Simulation summary

PBEsol run on cubic intermetallic TaPt2Ga (space group Fm-3m, #225) (remark: without LO-TO splitting) finished: top zone-centre optical mode = 146 1/cm
PBEsol run on hexagonal Ti3Al (trititanium aluminide) (space group P63/mmc, #194), pressurized to 1.5 GPa (remark: without LO-TO splitting) finished: top zone-centre optical mode = 330 1/cm
MACE-MPA-0 (machine-learned potential) run on rhombohedral As1 B1 Ga1 Sb1 (space group R3m, #160), +2.4% (0001) biaxial strain (remark: without LO-TO splitting) finished: top zone-centre optical mode = 393 1/cm
PBEsol run on ZrTaNb2N4 (space group P-6m2) (remark: without LO-TO splitting) finished: top zone-centre optical mode = 656 1/cm
PBEsol run on Cs2AgInCl6 double perovskite (space group Fm-3m) (remark: without LO-TO splitting) finished: top zone-centre optical mode = 276 1/cm; vs experimental value: highest zone-centre phonon 298 cm⁻¹ (powder, Raman spectroscopy)
GFN1-xTB (tight binding) run on α-titanium (space group P63/mmc, #194) (remark: without LO-TO splitting) finished: top zone-centre optical mode = 305 1/cm
PBEsol run on K2PtBr4 (space group P4/mmm), -1% biaxial strain in the (001) plane (remark: without LO-TO splitting) finished: top zone-centre optical mode = 237 1/cm; vs experimental value: unstrained K2PtBr4 (P4/mmm): highest zone-centre phonon 232 cm⁻¹ (powder, far-infrared transmission)
r²SCAN run on tetragonal intermetallic WTaAl2 (space group P4/mmm, #123) (remark: without LO-TO splitting) finished: top zone-centre optical mode = 332 1/cm
PBEsol run on full-Heusler LiPd2Ge, -3% strain applied along the [001] axis (remark: without LO-TO splitting) finished: top zone-centre optical mode = 408 1/cm
LDA run on hexagonal Mo1 Se1 Te1 (space group P-6m2, #187) (remark: without LO-TO splitting) finished: top zone-centre optical mode = 336 1/cm
PET-OMAD-S (machine-learned potential) run on AlB2-type molybdenum diboride, pressurized to 15 GPa (remark: without LO-TO splitting) finished: top zone-centre optical mode = 914 1/cm
PBEsol run on 4H-zinc sulphide (space group P63mc, #186), initial structure: P63mc (remark: without LO-TO splitting) finished: top zone-centre optical mode = 338 1/cm; vs experimental value: ZnS (F-43m): highest zone-centre phonon 277 cm⁻¹ (Raman scattering at room temperature)
r²SCAN run on Na2ZnSiS4 (space group I-4) (remark: without LO-TO splitting) finished: top zone-centre optical mode = 517 1/cm
PBEsol run on trigonal NaGe2 (sodium germanide) (space group P-3m1, #164) (remark: without LO-TO splitting) finished: top zone-centre optical mode = 252 1/cm
PBEsol run on trigonal intermetallic CaMg2Bi2 (space group P-3m1, #164) (remark: without LO-TO splitting) finished: top zone-centre optical mode = 234 1/cm
r²SCAN run on 2H-elemental silver, -0.5% (0001) biaxial strain (remark: without LO-TO splitting) finished: top zone-centre optical mode = 166 1/cm
r2SCAN+rVV10 run on Cs2NaAl3F12 (space group R-3m) (remark: without LO-TO splitting) finished: top zone-centre optical mode = 693 1/cm
PBE+D3(BJ) run on trigonal S1 Se1 W1 (space group P-3m1, #164), shear strain of +4.5% between the [1-100] and [11-20] directions (remark: without LO-TO splitting) finished: top zone-centre optical mode = 421 1/cm; vs experimental value: S1 Se1 W1 (Janus 2H-type monolayer, P3m1): highest zone-centre phonon 420 cm⁻¹ (monolayer, 298 K, Raman)
r²SCAN run on tetragonal BaZnO2 (barium zincate) (space group I-42d, #122) (remark: without LO-TO splitting) finished: top zone-centre optical mode = 556 1/cm
r²SCAN run on cubic KTl2GaF6 (potassium thallium gallium fluoride) (space group Fm-3m, #225) (remark: without LO-TO splitting) finished: top zone-centre optical mode = 550 1/cm
PBEsol run on cubic Cd4 S3 Se1 (space group P-43m, #215) (remark: without LO-TO splitting) finished: top zone-centre optical mode = 277 1/cm
LDA run on inverse perovskite Ti3InC (remark: without LO-TO splitting) finished: top zone-centre optical mode = 677 1/cm
r2SCAN+rVV10 run on orthorhombic Rb2CuVS4 (rubidium copper vanadium sulfide) (space group Fddd, #70) (remark: without LO-TO splitting) finished: top zone-centre optical mode = 488 1/cm
PBEsol run on orthorhombic InI (indium(I) iodide) (space group Cmcm, #63), pressurized to 3 GPa (remark: without LO-TO splitting) finished: top zone-centre optical mode = 111 1/cm
PBEsol run on trigonal BaGaSnH (barium gallium tin hydride) (space group P3m1, #156) (remark: without LO-TO splitting) finished: top zone-centre optical mode = 1173 1/cm
r²SCAN run on WC-type niobium mononitride, +2% (11-20) biaxial strain (remark: without LO-TO splitting) finished: top zone-centre optical mode = 506 1/cm
PBE run on tetragonal Al1 B1 P2 (space group P-4m2, #115), -0.75% (110) biaxial strain (remark: without LO-TO splitting) finished: top zone-centre optical mode = 661 1/cm
PET-OMAD-S (machine-learned potential) run on tetragonal intermetallic BePd2 (space group I4/mmm, #139) (remark: without LO-TO splitting) finished: top zone-centre optical mode = 450 1/cm
PET-OMat-S (machine-learned potential) run on tetragonal C1 N2 Ti2 V1 (space group I4mm, #107) (remark: without LO-TO splitting) finished: top zone-centre optical mode = 644 1/cm
PBEsol run on HfZrCN (space group P4/mmm) (remark: without LO-TO splitting) finished: top zone-centre optical mode = 549 1/cm
PBE run on NaH (space group Fm-3m), at 6 GPa (remark: without LO-TO splitting) finished: top zone-centre optical mode = 684 1/cm; vs experimental value: NaH (Fm-3m) at ambient pressure: highest zone-centre phonon 500.3 cm⁻¹ (powder, zone-centre TO phonon)
PBEsol run on trigonal NbVC (niobium vanadium carbide) (space group P3m1, #156) (remark: without LO-TO splitting) finished: top zone-centre optical mode = 654 1/cm